Crystal	Space group	Case	experiment	Functional	Result
Cu2YGdO4	P-3m1	-	-	r2SCAN	distance to the next valence band of its spin 0.00 eV
Sb2P4O13	C2/c	-	-	r2SCAN+rVV10 shifted to the HSE06 gap	onset of direct absorption at 1 per μm 5.98 eV; calculated onset above band gap 0.03 eV; onset of direct absorption at 10 per μm 6.16 eV; direct absorption at 589 nm 0.00 per μm; efficiency of an ideal solar cell 0.5 μm thick by direct absorption 0.0 %
GaCuGeS4	I-4	-	-	r2SCAN	highest polar longitudinal frequency 407 cm-1
Cr2ZnN	P63/mmc	-	-	RPA@r2SCAN	energy of formation -0.24 eV per atom
B4PAsSb2	R3m	-0.5% [11-20] uniaxial strain	-	HSE06	calculated band gap 1.04 eV
TlSbTe2(0001) (R-3m)/Ag3PS4(010) (Pmn2_1) junction	-	-	-	r2SCAN+rVV10 with HSE06 band edges	valence offset (film less substrate) 1.73 eV
Hg5Nd2	Ibam	-	-	r2SCAN	shear modulus 21 GPa; Young's modulus 56 GPa
InPd3Sr2As4	P-4m2	-	-	r2SCAN	electrons per atom (filled shells, Pd 4d) 9.3; band centre from the Fermi level (filled shells, Pd 4d) -3.33 eV; electrons per atom (filled shells, In 5s) 1.1; band centre from the Fermi level (filled shells, In 5s) -6.44 eV; electrons per atom (filled shells, In 5p) 1.9; electrons per atom (filled shells, As 4s) 1.7
Pt2RhCo5	I4mm	-	-	r2SCAN	calculated band gap with spin-orbit coupling 0.00 eV
HgNbI4	C2/m	-	-	r2SCAN+D3(BJ)	energy of formation -0.61 eV per atom
face-centered cubic Ar	-	-	band gap = 14.2 eV (exciton series limit in absorption and reflection)	WC	calculated band gap 8.78 eV
β-GaLiO2	-	gap: G0W0, wavelength: 589, thickness: 500	refractive index = 1.6925 (single crystal, at 2800 nm, least principal value)	an independent-particle absorption spectrum (r2SCAN, shifted to G0W0's gap)	calculated height of the onset of absorption above the band gap 0.03 eV; refractive index at 589 nm 1.69; birefringence at 589 nm 0.011